Simulation summary

| compound | symmetry | case | theory | result | expt. |
|---|---|---|---|---|---|
| CsRbPa2Se6 | P21/m | - | r2SCAN meta-GGA | total magnetic moment per atom 0.00 Bohr magnetons per atom | - |
| CsCl-type SiRu | - | neutral interstitial C atom, 32-atom simulation cell, Ru-rich chemical potentials | SevenNet-l3i5 (machine-learned potential) | E_form 2.75 eV | - |
| Ni₂Ce | Imma | - | GGA-PBE | ρ 8.28 g cm⁻³; signed distance to the hull of all other phases (positive above) 73 meV per atom; crystal binding energy relative to isolated atoms 4.93 eV per atom; DOS at the Fermi level 1.82 per eV per atom | - |
| GaRu₃Pa₂ | P6₃/mmc | - | r2SCAN meta-GGA | V/N 17.6 A^3/atom | - |
| Sr₄S₃O | Pm3̄m | - | GGA-PBEsol | heat of formation -2.20 eV per atom | - |
| Cu2AsBr | P3m1 | +3% uniaxial strain along [11-20] | SevenNet-0 (machine-learned potential) | elastic strain energy 0.552 meV per atom; axial stress under uniaxial loading (tensile positive) 0.303 GPa | - |
| GaAlBa | P6̄m2 | - | PET-OMAD-S (machine-learned potential) | heat of formation -0.33 eV per atom | - |
| 1:1:1 Br/CH₃/H-terminated Si(111) surface (ε = +3%) | - | - | HSE06 hybrid DFT | depth of the valence band maximum below the vacuum level 5.10 eV; χ 4.17 eV | - |
| NiCu₂PtSi₄ | Pm | - | PET-OMat-S (machine-learned potential) | GH 45.73 GPa; Young's modulus E in the Hill approximation 123.1 GPa | - |
| VB₂PO₈ | P4̄ | - | r²SCAN, of the electrons alone, at long wavelengths | index of refraction 1.735; birefringence Δn 0.010 | - |
| 3C-silicon carbide | F4̄3m | 8 GPa | HSE06@PBE | calculated band gap Eg 2.24 eV | SiC (3C, F-43m) at ambient pressure: band gap 2.36 eV (298 K) |
| orthorhombic lithium magnesium nitride | - | - | r²SCAN+rVV10 | calculated Kane energy EP of the lowest direct interband transition 0.00 eV | - |
| B2 cobalt aluminide | Pm3̄m | - | BLYP | mean density of states in a window of roughly ±0.2 eV centred on EF 0.481 states/eV per atom; mean Fermi velocity ⟨vF⟩ 2.993 10⁵ m/s; Drude plasma energy ħω_p averaged over directions 3.964 eV; direction-averaged ρλ 17.07 10⁻¹⁶ Ω m² | - |
| GeSi2O6 | Fdd2 | - | r2SCAN meta-GGA | ρ 2.74 g cm⁻³; signed distance to the hull of all other phases (positive above) 36 meV per atom; crystal binding energy relative to isolated atoms 5.95 eV per atom | - |
| VTa₂CN₂ | P3m1 | - | GGA-PBEsol | wavenumber of the lowest-lying optical phonon at the Brillouin zone centre (negative if imaginary) 121.6 cm-1; phonon resistivity ρph perpendicular to c at T = 300 K 16.59 μΩ-cm; phonon-induced electrical resistivity in the c direction at 300 K 150.8 μΩ-cm; EPC constant λ 0.307; electronic mean free path ℓ at 300 K 5.552 nm | - |
| anti-NiAs-type niobium nitride | - | -1% biaxial strain parallel to (0001) | SevenNet-0 (machine-learned potential) | V/N 10.9 A^3/atom | unstrained NbN (P63/mmc): volume 10.55 Å³/atom (diffraction) |
| Cs₃SF | Pnma | - | GGA-PBE | ρ 3.94 g cm⁻³; signed distance to the hull of all other phases (positive above) 17 meV per atom; crystal binding energy relative to isolated atoms 2.92 eV per atom | - |
| Bi₄Pd₃Zr₃ | I4̄3d | - | GGA-PBE | V/N 22.6 A^3/atom | - |
| beta-silicon nitride | - | relaxed from P63 | r2SCAN meta-GGA | total (electronic + ionic) dielectric constant 7.7 | static permittivity 7.9 (ceramic, hot-pressed, at 10 GHz) |
| TiNa₂GeO₅ | P4/nmm | - | GGA-PBE | ρ 3.46 g cm⁻³; signed distance to the hull of all other phases (positive above) -19 meV per atom; crystal binding energy relative to isolated atoms 5.20 eV per atom | density 3.56 g/cm³ (single crystal, X-ray density, X-ray diffraction) |
| ZnBe₃Se₄ | P4̄3m | - | GGA-PBEsol | V/N 18.2 A^3/atom | - |
| ZnMg₂O₃ | P3̄m1 | - | GGA-PBEsol | length of lattice vector a 2.997 angstrom; c-axis lattice parameter 7.307 angstrom; ρ 4.733 g cm⁻³; mean NN distance 2.107 angstrom; min. internuclear distance 2.098 angstrom | - |
| Co5Ga3 | Cmmm | - | r2SCAN meta-GGA | maximum on-site magnetic moment 2.21 μB; saturation magnetic polarisation Js 0.76 T; magnitude of the spin polarisation of the Fermi-level density of states 43 %; E(lowest non-FM order) − E(FM) 39 meV per magnetic atom | - |
| ZrSrSe₂S | Pnma | - | r²SCAN+rVV10 | ρ 4.93 g cm⁻³; signed distance to the hull of all other phases (positive above) -11 meV per atom; crystal binding energy relative to isolated atoms 5.26 eV per atom | - |
| Mn₆Ni₅K₆O₂₃ | P1 | - | r²SCAN+U | ρ 4.00 g cm⁻³ | - |
| infinite-layer FeSrO₂ | - | double counting: following, kelvin: 600 | PBEsol+DMFT at 600 K | share of the density of states projected onto magnetic ions at the poorer gap edge in dynamical mean-field theory (0 if there is no gap or a wide band sets it) 0.0 % | - |
| Zn₄MgLi₃ | I4̄2d | - | r2SCAN meta-GGA | heat of formation -0.20 eV per atom | - |
| PtNiSi | F-43m | +3% biaxial strain in the (110) plane, other dimensions held | GGA-PBEsol | mean density of states in a window of roughly ±0.2 eV centred on EF 0.537 states/eV per atom; mean Fermi velocity ⟨vF⟩ 5.444 10⁵ m/s; average in-plane stress (σxx + σyy)/2 (tensile > 0) 11.42 GPa | - |
| CaSeO₃ (calcium selenite) | R3̄ | - | r²SCAN+rVV10 | ρ 3.63 g cm⁻³; signed distance to the hull of all other phases (positive above) 120 meV per atom; crystal binding energy relative to isolated atoms 4.65 eV per atom | - |
| Co₃Mn₂As | P3̄m1 | - | r2SCAN meta-GGA | DOS at the Fermi level 0.31 per eV per atom | - |
| Nb3TeBr7 | P3m1 | - | HSE06 hybrid DFT | calculated minimum vertical gap between the valence and conduction bands 1.50 eV | - |
| PtSSe | - | sheet, two layers, turned 180°, Se over Se | HSE06 hybrid DFT | calculated lowest direct bandgap 1.750 eV | - |